First-principles data

formula & space group & system & method & remark & volume [Å³ per atom] & experiment \\
\hline
rhombohedral Ga$_{3}$In$_{2}$P$_{4}$Sb & R3m, #160 & ε$_{biax}$ = +1.6% in the (0001) plane & PBE0 & - & 24.7 & - \\
D03-ordered AlFe$_{3}$ & - & - & r2SCAN & doubtful & 12.1 & - \\
AgNd3SiS7 & P63 & - & r2SCAN & - & 22.2 & - \\
rhombohedral Ca$_{2}$NH & R$\bar{3}$m, #166 & - & r2SCAN & - & 16.0 & Ca2NH (Fd-3m): volume = 16.28 Å³/atom (293 K, diffraction) \\
Na3Rh2VSe6 & C2/m & - & r2SCAN & - & 20.6 & - \\
orthorhombic MoTa$_{3}$Se$_{2}$S$_{6}$ & Imm2, #44 & - & r²SCAN+rVV10 & - & 19.8 & - \\
orthorhombic Zn$_{4}$AuAg$_{2}$ & Cmmm, #65 & - & r2SCAN & - & 16.6 & - \\
tetragonal CrOF$_{3}$ & P4$_{1}$, #76 & - & r²SCAN+U & - & 11.8 & - \\
orthorhombic Ga$_{4}$RhNiY$_{2}$ & Amm2, #38 & - & r2SCAN & - & 17.7 & - \\
tetragonal Zn$_{2}$Ni$_{3}$W & P4/mmm, #123 & - & AM05 & - & 11.9 & - \\
tetragonal CoMg$_{5}$ & P4/mmm, #123 & - & r2SCAN & - & 19.0 & - \\
triclinic NiPt$_{2}$Co & P$\bar{1}$, #2 & - & r2SCAN & - & 13.5 & - \\